| compound | space group | case | theory | result | measured |
|---|---|---|---|---|---|
| rhombohedral MgRh2SnO6 | R3 | at 300 K | DFT (r2SCAN) | wavenumber below which vibrational modes carry 50% of the heat current 75 cm^-1; wavenumber below which vibrational modes carry 90% of the heat current 145 cm^-1 | - |
| AlB2-type ZrB2 | P6/mmm | - | r²SCAN+rVV10 | cell volume per atom 10 A^3/atom | volume 10.18 Å³/atom (diffraction) |
| rhombohedral Zn2MnF6 | R3 | - | r²SCAN+SOC | spin magnetization 0.50 T | - |
| orthorhombic ordered Si0.5Ge0.25Sn0.25 | I212121 | neutral antisite Sn on the Si sublattice (SnSi) (next to 2 Ge and 2 Si), 32-atom cell, from the pure elements | DFT (r2SCAN) | ΔEf 0.1 eV | - |